DFT results

AuSeTe2Y4 (P2/m, monoclinic)
functional: r²SCAN+rVV10
electrons per atom (filled shells, Y 4d): 2.2
band centre from the Fermi level (filled shells, Y 4d): -2.85 eV
electrons per atom (filled shells, Au 5d): 9.5
band centre from the Fermi level (filled shells, Au 5d): -5.28 eV
electrons per atom (filled shells, Te 5s): 1.6
band centre from the Fermi level (filled shells, Te 5s): -12.42 eV

K3Pr2Se6Tb (C2/m, monoclinic)
functional: HSE06
remark: 4f levels left out
calculated least direct gap: 3.08 eV

AlKP2S6 (Fdd2, orthorhombic)
functional: HSE06
calculated band gap: 3.55 eV

Cu2As/GaAs (100) metal-semiconductor junction
functional: r²SCAN with HSE06 band edges
remark: this method failed its lab check
electron barrier: 0.86 eV
hole barrier: 0.36 eV

Al4O7Sn (Pmn21, orthorhombic), (2 1 0) surface, AlO3 termination above Al, from the bulk band edges
functional: HSE06
surface ionization energy: 7.56 eV

FePtSn2Ta2 (I-42d, tetragonal), conduction-band electrons
functional: r²SCAN with spin–orbit coupling
remark: The undoped crystal's own electrons and holes change the coefficient by 10 μV/K or more up to 10¹⁸ per cm³ at 900 K, and the second set's often at heavier doping and lower temperature too. Those values hang on the gap, and on giving electrons and holes the same relaxation time. HSE06 gives these bands a gap of 1.33 eV
Seebeck coefficient at 600 K (doping 1e+18 per cm³): -575 μV/K
Seebeck coefficient at 600 K (doping 1e+19 per cm³): -379 μV/K
Seebeck coefficient at 600 K (doping 1e+20 per cm³): -194 μV/K
Seebeck coefficient at 600 K (doping 1e+21 per cm³): -78 μV/K

BaCa2CuF8 (P-1, triclinic)
functional: r2SCAN
net magnetic moment: 0.00 μB per atom

AlCsSe3Yb (Cmcm, orthorhombic)
functional: r²SCAN+rVV10
calculated band gap: 0.00 eV

barium zinc pyrovanadate (P21/c, monoclinic)
functional: r²SCAN+U
density: 4.42 g/cm³
energy above competing phases: 1 meV/atom

Fe2LaSi2Y (P4mm, tetragonal)
functional: r2SCAN
plasma frequency: 1.80 eV
rms Fermi velocity: 1.89 ×10⁵ m/s
resistivity times mean free path: 32.8 ×10⁻¹⁶ Ω m²
lowest plasma frequency: 1.68 eV
highest plasma frequency: 2.01 eV
resistivity times mean free path along best axis: 26.9 ×10⁻¹⁶ Ω m²

MnPd6Zn (P4/mmm, tetragonal)
functional: r2SCAN
log moment slope with log volume: 0.28
hydrostatic bulk modulus: 166 GPa

BaAlF5 (P212121)
functional: r2SCAN
remark: signs depend on the cell's orientation
piezoelectric strain coefficient (d14): -4.8 pC/N
piezoelectric strain coefficient (d25): 0.9 pC/N
piezoelectric strain coefficient (d36): -3.2 pC/N

Ca6Mg23 (Fm-3m, cubic)
functional: r2SCAN
bulk modulus: 33 GPa

Hf2N2Se (P63/mmc, hexagonal)
functional: r2SCAN
lowest optical phonon at the zone centre (negative if imaginary): 52.00 cm⁻¹
mean lattice thermal conductivity at 300 K: 17.41 W/(m K)
lattice thermal conductivity across the c axis at 300 K: 21.52 W/(m K)
lattice thermal conductivity along the c axis at 300 K: 9.210 W/(m K)
mean lattice thermal conductivity at 300 K with a single isotope of each element: 19.18 W/(m K)

Br4KPbRb (I4mm, tetragonal)
functional: r²SCAN+rVV10
mean electron effective mass: 0.33 electron masses

rhombohedral perovskite lanthanum aluminate, (10-10) biaxial strain, ε = -1%
functional: PET-OMat-S (machine-learned potential)
volume: 11.0 Å³ per atom
lab value: unstrained LaAlO3 (R-3c): volume = 11.05 Å³/atom (diffraction)

B2Br2H6 (P-1, triclinic)
functional: r²SCAN+rVV10
distance to the next valence band: 0.15 eV

amorphous B73N27 at 2.450 g/cm³
functional: r²SCAN+rVV10
remark: a learned potential made the glass
harmonic heat capacity (100 K): 0.147 J/(g K)
harmonic heat capacity (150 K): 0.344 J/(g K)
harmonic heat capacity (200 K): 0.567 J/(g K)
harmonic heat capacity (250 K): 0.783 J/(g K)
harmonic heat capacity (300 K): 0.978 J/(g K)
harmonic heat capacity (400 K): 1.29 J/(g K)

GaMoO6V (P42nm, tetragonal)
functional: r²SCAN+U
density: 5.59 g/cm³

Se6SrW2 (C2/m, monoclinic)
functional: r2SCAN
density: 6.288 g/cm³
mean distance to the nearest neighbour: 2.529 Å
lattice constant a: 6.304 Å
lattice constant b: 11.05 Å
lattice constant c: 7.090 Å
β of the conventional cell: 96.44 °

Ba4RuZn (F-43m, cubic), spin-paired calculation
functional: r2SCAN
density: 5.45 g/cm³
cohesive energy: 2.51 eV/atom
states at Fermi level: 0.98 per eV per atom

CaCu2O4 (I41/a, tetragonal), temp. 300 K
functional: r2SCAN
lattice thermal conductivity within one 100 nm grain (a): 8.7 W/(m K)
lattice thermal conductivity within one 100 nm grain (b): 8.7 W/(m K)
lattice thermal conductivity within one 100 nm grain (c): 12 W/(m K)

gadolinium diiodide (P-3m1, trigonal)
functional: r²SCAN+rVV10
net magnetic moment: 0.00 μB per atom
lab value: GdI2 (P63/mmc): saturation moment per atom = 2.443 μB (powder, magnetisation)

NRuV3 (Pm-3m, cubic)
functional: r2SCAN
lowest optical phonon at the zone centre (negative if imaginary): 108.1 cm⁻¹

O3PRb3S (R3c, rhombohedral)
functional: r2SCAN
field gradient Vzz (O): 8.15 ×10²¹ V/m²
field gradient's asymmetry (O): 0.05
quadrupole coupling size (O): 5.04 MHz
highest NQR line (O): 1.51 MHz
field gradient Vzz (S): 14.8 ×10²¹ V/m²
field gradient's asymmetry (S): 0.00

B1 calcium oxide, (1 1 0) surface, a half layer of CaO termination above CaO, from the bulk band edges
functional: HSE06
surface electron affinity: -0.27 eV
lab value: CaO (Fm-3m): surface electron affinity = 0.8 eV (approximate)

Sb4SiTe7 (P-3m1, trigonal)
functional: rev-vdW-DF2
volume: 31.3 Å³ per atom

I3RhSr4 (P2/c, monoclinic)
functional: r²SCAN+rVV10
field gradient Vzz (Rh): -9.54 ×10²¹ V/m²
field gradient's asymmetry (Rh): 0.03

CoPdV2 (P4/mmm, tetragonal)
functional: r2SCAN
resistivity times mean free path along worst axis: 9.70 ×10⁻¹⁶ Ω m²

BeMoSi (Fdd2, orthorhombic)
functional: PBEsol
calculated band gap: 0.00 eV

Zn3Te2Se (Cc), holes
functional: HSE06 with spin–orbit coupling
Seebeck coefficient at 900 K (doping 1e+18 per cm³): 625 μV/K
Seebeck coefficient at 900 K (doping 1e+19 per cm³): 428 μV/K
Seebeck coefficient at 900 K (doping 1e+20 per cm³): 238 μV/K
Seebeck coefficient at 900 K (doping 1e+21 per cm³): 87 μV/K

CrO6ScTe (P-31c, trigonal)
functional: r²SCAN+U
sizes of spin moments (with spin-orbit coupling, Cr): 2.41 μB